Simulation summary

Hf2TiAu9 (space group P-3m1) | DFT-PBEsol | average DOS within approximately ±0.4 eV of the Fermi level 1.052 states/eV per atom | spin polarization near the Fermi level 15.93 % | largest atomic spin magnetic moment 1.205 μB | mixing enthalpy with respect to Pm-3m TiAu3 and Pm-3m HfAu3 -2.712 meV/atom
Au2 U1 (space group Cmmm) | WC | average DOS within approximately ±0.4 eV of the Fermi level 1.543 states/eV per atom | largest atomic spin magnetic moment 2.181 μB [lab value: Au2 U1 (P6/mmm): ordered moment 1 μB (for U, 2 K, magnetometry and neutron diffraction)]
Au4 Bi1 In10 (space group P-1), neutral antisite Bi on the Au sublattice (Bi_Au) (site 2 of 2), cell size N_atoms = 30 | HISS | average DOS within approximately ±0.4 eV of the Fermi level 0.316 states/eV per atom
Ni4 W1 (space group I4/m), Mo substituting for W (Mo_W), 25% Mo-doped | LAK | average DOS within approximately ±0.4 eV of the Fermi level 0.966 states/eV per atom
C2 Mn3 Zn1 (space group P63/mmc), neutral antisite C on the Zn sublattice (C_Zn), cell size N_atoms = 48 | DFT (LDA) | average DOS within approximately ±0.4 eV of the Fermi level 0.686 states/eV per atom | spin polarization near the Fermi level -7.34 % | total magnetic moment per cell 38.12 μB | largest atomic spin magnetic moment 1.938 μB
Mo1 Ni2 Si3 (space group R3m) | SCAN | average DOS within approximately ±0.4 eV of the Fermi level 0.442 states/eV per atom
Hf1 Se8 Ti1 V2, neutral antisite Hf on the vanadium sublattice (Hf_V) in a sheet, cell size N_atoms = 36 | DFT-HSE06 | average DOS within approximately ±0.4 eV of the Fermi level 0.176 states/eV per atom
C1 In2 O1 Y6 (space group Fm-3m), neutral O self-interstitial (O_i), cell size N_atoms = 30 | DFT-PBEsol | average DOS within approximately ±0.4 eV of the Fermi level 0.427 states/eV per atom
Cr1 Pt1 (space group Pmma), under biaxial strain of -3% in the (001) plane | PBEsol+SOC | average DOS within approximately ±0.4 eV of the Fermi level 0.968 states/eV per atom | largest atomic spin magnetic moment 1.873 μB | maximum absolute m_orb over all atomic sites 0.059 μB [lab value: unstrained Cr1 Pt1 (CuAuI type, P4/mmm): ordered moment 2.24 μB (for Cr, 300 K, atomically ordered)]
Au1 N1 Ti3 (space group Pm-3m), neutral N-site vacancy (V_N), cell size N_atoms = 35 | r²SCAN+rVV10 | average DOS within approximately ±0.4 eV of the Fermi level 0.709 states/eV per atom | spin polarization near the Fermi level 28.36 % | total magnetic moment per cell 8.32 μB | largest atomic spin magnetic moment 0.661 μB
Ge4 Ni2 Sn1 Y4 (space group P-1), As substituting for Ge (As_Ge) (8-fold site), 1 in every 12 substituted | DFT-PBEsol | average DOS within approximately ±0.4 eV of the Fermi level 0.464 states/eV per atom
N4 Ta1 W3 (space group P-6m2), C substituting for N (C_N) (next to 3 Ta and 3 W), 1 in every 16 substituted | r²SCAN+rVV10 | average DOS within approximately ±0.4 eV of the Fermi level 0.410 states/eV per atom
Al3 Nb1 V2 (space group C2/m) | DFT-HSE06 | average DOS within approximately ±0.4 eV of the Fermi level 0.462 states/eV per atom | shear modulus (VRH average) 62.09 GPa | Young's modulus (Voigt–Reuss–Hill average) 164.4 GPa | largest normal-mode wavenumber at the simulation cell's Brillouin-zone center 373.4 cm⁻¹ | mixing enthalpy with respect to Cmmm VAl and Cmmm NbAl 2.949 meV/atom | νH 0.324
Hf2 Zn1 (space group I4/mmm) | vdW-DF3-opt1 | average DOS within approximately ±0.4 eV of the Fermi level 0.752 states/eV per atom
C26H12Cl4GaS14 (space group P21/m) | r²SCAN+D3(BJ) (remark: doubtful: the average over energy may be far from the value at the Fermi level itself, and can even change the other way) | average DOS within approximately ±0.4 eV of the Fermi level 0.054 states/eV per atom
Cr2 N4 Nb1 W4 Zr1 (space group I4mm), under uniaxial strain of -2.4% in the [001] direction | DFT-r2SCAN | average DOS within approximately ±0.4 eV of the Fermi level 0.340 states/eV per atom | strain energy 10.87 meV/atom | tension-positive uniaxial stress -12.54 GPa